Calculated properties

* laffittite (AgHgAsS₃), (010) in-plane biaxial strain of +0.8%: HSE06@PBE calculated band gap 2.10 eV [observed: unstrained AgHgAsS3 (Cc): optical gap 1.9 eV (at an unstated temperature)]
* Rb₂SiH₆ (space group #225): r2SCAN+rVV10 crystallographic density D_x 2.63 g/cc, formation energy ΔE_cp relative to the most competing phases -54 meV/atom, cohesive energy E_c 2.55 eV atom⁻¹
* ZrNbCN (space group #156): PET-MAD-S 1.6 (machine-learned potential) elastic stiffness constant C44 139.6 GPa, ν_VRH 0.243, polycrystalline longitudinal elastic wave velocity v_l 8.024 km/s, polycrystalline shear wave velocity 4.675 km/s, Debye temperature Θ_D from the average sound velocity 680.2 K
* tungsten aluminum nitride WAlN₂ (space group #156): r2SCAN ρ_0λ within the basal plane 15.99 10⁻¹⁶ Ω m², (ρλ)_c 7.796 10⁻¹⁶ Ω m²